Computed values

Calculations on a sheet of stannous sulfide with HSE06@PBE yield a conduction band minimum below the vacuum level of 2.8 eV.
Calculations on the zinc-blende ZnS (110) surface (3.8 Å slab) with r2SCAN+rVV10 yield a conduction band minimum below the vacuum level of 3.0 eV. In experiments on the (110) surface of ZnS (F-43m), the surface electron affinity is 3.8 eV ((110) face, photoemission ionisation energy minus band gap).